DFT results

When O3-NaCoO2 in R-3m (temperature: 300) is calculated with Boltzmann equation in r2SCAN+U, the r2SCAN+U BTE lattice thermal conductivity κ_lat at room temperature, averaged over x, y and z is 40.71 W/(m K), the smallest eigenvalue of the κ_lat tensor (r2SCAN+U, T = 300 K) is 16.1 W/(m K), the κ_lat anisotropy (most conductive over least conductive direction) at room temperature calculated with r2SCAN+U is 3.3, the mean relative phonon linewidth at room temperature (r2SCAN+U) is 0.8 % and the wave-like tunneling fraction of the lattice thermal conductivity at room temperature from the Boltzmann transport equation with r2SCAN+U is 0.45 %. Experimentally, it has a thermal conductivity of 37 W/(m K) (in the basal plane, 300 K).
We ran Boltzmann equation in r2SCAN+U on RbCuO2 in Cmcm (temperature: 300) and found that its r2SCAN+U BTE lattice thermal conductivity κ_lat at room temperature, averaged over x, y and z is 5.52 W/(m K), its smallest eigenvalue of the κ_lat tensor (r2SCAN+U, T = 300 K) is 1.56 W/(m K), its κ_lat anisotropy (most conductive over least conductive direction) at room temperature calculated with r2SCAN+U is 8.1, its mean relative phonon linewidth at room temperature (r2SCAN+U) is 3.1 % and its wave-like tunneling fraction of the lattice thermal conductivity at room temperature from the Boltzmann transport equation with r2SCAN+U is 4.00 %.